{"formula": "Tl3CmS3", "sg": "P2_1/m", "xc": "r2SCAN+rVV10", "atomic volume [Å3/atom]": 29}
{"formula": "TlYIn2I6 (thallium yttrium indium iodide)", "sg": "R3", "xc": "r2SCAN+rVV10", "atomic volume [Å3/atom]": 44}
{"formula": "W4V2CN5", "sg": "P3m1", "xc": "PET-OMAD-S (machine-learned potential)", "atomic volume [Å3/atom]": 10}
{"formula": "M-carbon (C)", "sg": "C2/m", "xc": "DFT-LDA", "atomic volume [Å3/atom]": 6, "measured": "C (Fd-3m): volume 5.67 Å³/atom (303 K, diffraction)"}
{"formula": "Hf4Ta2C5", "sg": "R-3m", "xc": "r2SCAN+D4", "atomic volume [Å3/atom]": 13}
{"formula": "Ti-Nb compound TiNb", "sg": "P4/nmm", "xc": "r²SCAN", "atomic volume [Å3/atom]": 18}
{"formula": "Ca2Co3As4 (calcium cobalt arsenide)", "sg": "P4mm", "xc": "r²SCAN", "atomic volume [Å3/atom]": 17}
{"formula": "BiSAt", "sg": "P21/m", "xc": "GGA-PBEsol", "atomic volume [Å3/atom]": 36}